Simulation summary

At the r2SCAN+rVV10 level, AlTeI (#186) shows a ΔE_f of -0.64 eV per atom.
At the DFT-r2SCAN level, CdGeO3 (R-3c) shows a ΔE_f of -1.55 eV per atom.
At the DFT (LDA) level, β-trisilicon tetranitride (#176) (remark: doubtful: it includes the strain energy of another functional's geometry) shows a ΔE_f of -1.49 eV per atom. Experimentally, Si3N4 (P63/m) has a formation enthalpy of -828 kJ/mol (powder, 298.15 K, fluorine combustion calorimetry).
At the DFT-r2SCAN level, RbMoF4 (C2) shows a ΔE_f of -2.73 eV per atom.
According to DFT-r2SCAN, Cs2NdBiO5 (#74) has a ΔE_f of -1.75 eV per atom.
At the WC level, WMoC (#160) (remark: doubtful: it includes the strain energy of another functional's geometry) shows a ΔE_f of -0.09 eV per atom.
According to DFT-r2SCAN, LaPdBi2 (#129) has a ΔE_f of -0.80 eV per atom.
According to DFT-HSE06, beta-trimagnesium diarsenide has a ΔE_f of -0.72 eV per atom. Experiment gives Mg3As2 (phase not stated) a formation enthalpy of -440 kJ/mol, or -0.91 eV/atom (298 K, Knudsen effusion mass spectrometry).
According to r2SCAN+U, Ag2CoCl6 (#2) has a ΔE_f of -0.68 eV per atom.
According to DFT-PBE, LaCuAsH (#156) has a ΔE_f of -0.87 eV per atom.
According to DFT-r2SCAN, LaNi2Rh3H6 (#156) has a ΔE_f of -0.29 eV per atom.
At the DFT-r2SCAN level, barium indium tantalate (#123) shows a ΔE_f of -2.91 eV per atom.